First-principles data

| Formula | Space group | Case | Theory | Calculated band gap [eV] | observed |
|---|---|---|---|---|---|
| C$_8$H$_{20}$AlNO | P$\bar{1}$ | - | hybrid DFT (HSE06) | 6.07 | - |
| Cu2 K1 Na1 P2 Rb2 | Pm | - | DFT (PBEsol) | 0.97 | - |
| Tl3La2PuS6 | C2/m | - | hybrid DFT (HSE06) | 2.59 | - |
| CdGeP$_2$ chalcopyrite | - | +4.5% isotropic strain within the (001) plane | DFT (r2SCAN) | 0.88 | unstrained CdGeP2 (I-42d): band gap = 1.8 eV |
| Au5 Pt1 | P$\bar{6}$2m | - | HSE12s | 0.00 | - |
| Mo3 Ta1 Ti1 | Fmm2 | - | DFT (r2SCAN) | 0.00 | - |
| Al1 In1 S4 Zn1 | I$\bar{4}$ | - | hybrid DFT (HSE06) | 3.17 | - |
| kagome FeGe | - | +3% isotropic strain within the (10$\bar{1}$0) plane | LAK | 0.00 | unstrained FeGe (hexagonal kagome (CoSn type), P6/mmm): band gap = 0 eV (metallic, no gap) |
| Ag1 Au1 In1 Pd1 | I$\bar{4}$m2 | -3.6% isotropic strain within the (100) plane | hybrid DFT (HSE06) | 0.00 | - |
| Al1 Br8 Cu2 In1 | C2 | superlattice with 2/2 periodicity | revTPSS | 1.65 | - |
| rock-salt InAs | Fm$\bar{3}$m | under 1 GPa | rSCAN | 0.00 | InAs (phase not stated) at ambient pressure: band gap = 0.36 eV (300 K, thermal band gap) |
| Sb3 Sc1 Y2 | C2/m | - | r²SCAN+rVV10 | 0.00 | - |
| Ge2 H2 O3 | R$\bar{3}$ | - | DD-RSH-CAM | 8.94 | - |
| O5 Ru2 | C2/m | - | GW (G₀W₀@r²SCAN) | 0.74 | - |
| NiAs-type MoN | P6$_3$/mmc | - | hybrid DFT (HSE06) | 0.00 | MoN (phase not stated): band gap = 0 eV (a metal, no gap) |
| Bi1 Ga2 S4 | P4/nnc | - | G0W0 with spin-orbit coupling | 2.84 | - |
| c-BN | - | - | DFT (PBEsol) | 4.30 | band gap = 6.0 eV (cubic) |
| Ge1 Pb1 Si3 | Imm2 | using the SnGeSi$_3$ cell parameters | WC | 0.00 | - |
| MgNiZn11 | C2/m | - | DFT (r2SCAN) | 0.00 | - |
| O6 Pb1 Pd1 U1 | P$\bar{3}$1c | - | hybrid DFT (HSE06) | 2.39 | - |
| RbFe2Te3 | Cmcm | - | hybrid DFT (HSE06) | 1.35 | - |
| At6 Fr2 Nb1 | I4/mmm | - | hybrid DFT (HSE06) | 1.14 | - |
| Ni1 Rh8 | I4/mmm | - | HSE03 | 0.00 | - |
| Ag1 Ba2 P1 | R$\bar{3}$m | - | hybrid DFT (HSE06) | 1.12 | - |
| Cs2 F6 Sn1 | Fm$\bar{3}$m | - | HSE06@PBE | 8.13 | - |
| As1 Bi3 La8 Te4 | R$\bar{3}$m | - | r²SCAN+rVV10 | 0.00 | - |
| H4 Na3 Pd1 | Pmn2$_1$ | - | hybrid DFT (HSE06) | 0.00 | - |
| Cl1 Sb1 Sr2 | R$\bar{3}$m | - | HSE12 | 1.82 | - |
| Al2 Br8 Ca1 Hg1 | R$\bar{3}$ | - | hybrid DFT (HSE06) | 3.75 | - |
| Cd1 Li2 Se4 Si1 | I$\bar{4}$ | - | PBEsol+D3(BJ) | 2.31 | - |
| Ti2 V1 W3 | P4/mmm | - | hybrid DFT (HSE06) | 0.00 | - |
| Cu1 In2 Mn1 Se4 | I$\bar{4}$2m | - | hybrid DFT (HSE06) | 0.00 | - |